Computed values

Task: estimate the r2SCAN result for EuBi2O4Br (P4/mmm, tetragonal) (T = 600 K).
Answer: single-grain lattice thermal conductivity κ_l (a axis, 100 nm grain) 4.0 W m⁻¹ K⁻¹, lattice thermal conductivity along the b axis within a single 100 nm grain 4.0 W m⁻¹ K⁻¹ and lattice thermal conductivity κ_L of an individual 100 nm crystallite along the c axis 0.62 W m⁻¹ K⁻¹

Q: What does r²SCAN shifted to the HSE06 gap give for CaSi2O5 (P-1)?
A: The refractive index at 589 nm in a direction 11° from the a axis is 1.71, the principal index of refraction at λ = 589 nm with vibration direction 36° from c is 1.72 and the refractive index at 589 nm in a direction 53° from the b axis is 1.74.

Task: estimate the r²SCAN+rVV10 result for MgZrBi2 (P4/mmm).
Answer: wavelength of the dip in R(λ) 560 nm and reflectivity at the bottom of the spectral dip 52 %

Q: What does r²SCAN+U give for KFePtO4 (P2/c, monoclinic)?
A: The calculated minimum direct energy gap is 2.20 eV.

Task: estimate the PBEsol+SOC result for RhPtZn2 (Fm-3m, cubic).
Answer: energy below which phonons contribute half of the electrical resistivity at 77 K 13 meV

Q: What does HSE06 give for NiC4O4·6H2O (P21/c)?
A: The calculated energy band gap is 4.46 eV.

Q: What does r2SCAN give for Ac2NpPuN6 (P21/c)?
A: The m*_DOS (electrons) is 2.2 m0, the effective conduction band density of states (300 K) is 8e+19 cm⁻³, the spacing of the two lowest conduction bands in the spin channel of the CBM is 0.11 eV, the spin splitting between the conduction band edges is 0.42 eV, the hole eff. mass is 4.0 m0 and the density-of-states mass m_d* for holes is 3.9 m0.

Task: estimate the HSE06+D3(BJ) result for HfZrTaSe6 (Cm).
Answer: calculated energy band gap 0.00 eV

Q: What does HSE06 give for Mg10TiSnO8(BO3)4 (C2/m)?
A: The calculated electronic band gap E_g with SOC included is 5.22 eV.

Q: What does r2SCAN give for YNiRh2B (P4/mmm)?
A: The zz component of the Rh electric-field-gradient tensor in its principal axis system is -4.95 ×10²¹ V/m², the Rh quadrupolar asymmetry parameter η_Q is 0.58, the zz component of the B electric-field-gradient tensor in its principal axis system is 0.08 ×10²¹ V/m², the B quadrupolar asymmetry parameter η_Q is 0.00, the B quadrupolar coupling constant C_Q (absolute value) is 0.074 MHz and the highest B NQR frequency is 0.037 MHz.

Q: What does the RPA on the spins' coupling (on r²SCAN+U's orbitals) give for vanadium(II) oxide (Pmmn, orthorhombic)?
A: The RPA ferromagnetic stabilization energy is -376 meV per magnetic atom.

Q: What does r2SCAN give for BaZnSi3O8 (P-1, triclinic)?
A: The Pugh ratio (K/G) is 2.55, the longitudinal sound velocity is 5.87 km s⁻¹, the transverse elastic wave velocity v_t is 2.98 km s⁻¹, the v_m is 3.34 km s⁻¹, the Debye temp. is 407 K and the κ_min is 1.1 W m⁻¹ K⁻¹.

Q: What does r2SCAN give for wurtzite-derived Mg2PN3 (T = 600 K)?
A: The force from third-order IFCs as % of that from second-order IFCs at classical thermal displacements is 18, the percentage contribution of four-phonon processes to the scattering of heat-carrying phonons is 11 and the percentage of lattice thermal conductivity from wave-like tunnelling is 6.

Task: estimate the r2SCAN result for tungsten tetraboride (P63/mmc, hexagonal).
Answer: density ρ 9.13 g/cc, formation energy ΔE_cp relative to the most competing phases 9 meV/atom, atomization energy per atom 6.77 eV/atom and DOS(E_F) 0.09 per eV per atom

Task: estimate the r2SCAN result for HfCuIn (P63mc, hexagonal) (remark: without LO-TO splitting).
Answer: top zone-centre optical mode 213 cm-1

Q: What does r2SCAN give for Ca2NiIn3 (Pmm2, orthorhombic)?
A: The L* (CIELAB colour) is 84, the a* coordinate in CIELAB color space is -6, the b* is 12 and the C* (CIELAB color) is 13.

Q: What does r²SCAN+rVV10 give for C9H16Cl2NO8Pr (P-1)?
A: The effective mass of electrons at an angle of 8° to the crystallographic a axis is 34 m0.

Task: estimate the r2SCAN result for Ti4W (P21/m, monoclinic).
Answer: PDOS(E_F) of titanium 3d orbitals per eV per atom of Ti 1.14 and PDOS(E_F) of tungsten 5d orbitals per eV per atom of W 0.61

Q: What does r2SCAN give for Sc3CoAl3Si2 (P-62m, hexagonal)?
A: The interband part of Im ε(ω) at a photon energy of 3 eV is 19 and the interband part of Im ε(ω) at a photon energy of 5 eV is 9.1.

Task: estimate the r²SCAN+rVV10 result for C16H16N2O5S (P21, monoclinic).
Answer: number of 2p electrons per nitrogen atom in filled states 3.6, DOS-weighted average of E − E_VBM over occupied N 2p states -4.70 eV, number of 3p electrons per sulfur atom in filled states 1.6 and DOS-weighted average of E − E_VBM over occupied S 3p states -7.12 eV

Q: What does rev-vdW-DF2 give for a neutral ruthenium vacancy (VRu) in La2RuSi (R3m, rhombohedral) (28-atom supercell) (remark: doubtful: the average over energy may be far from the value at the Fermi level itself, and can even change the other way)?
A: The density of electronic states g(E) within roughly 0.4 eV on either side of the Fermi level is 1.057 states/eV per atom.

Task: estimate the r2SCAN result for La2IrSi2 (C2/m, monoclinic).
Answer: stiffness coefficient c46 -5.8 GPa

Task: estimate the B3LYP result for vanadium aluminium carbide MAX phase (P63/mmc, hexagonal).
Answer: bulk modulus B 180 GPa
Measurements on it find a bulk modulus of 201 GPa (powder, synchrotron X-ray diffraction in diamond-anvil cell).

Task: estimate the r2SCAN result for Zr6AlSn2 (P-62m, hexagonal).
Answer: spectral width of the hyperbolic regime 0.00 eV and average interband dielectric loss factor ε″ over the 800–2500 nm band 29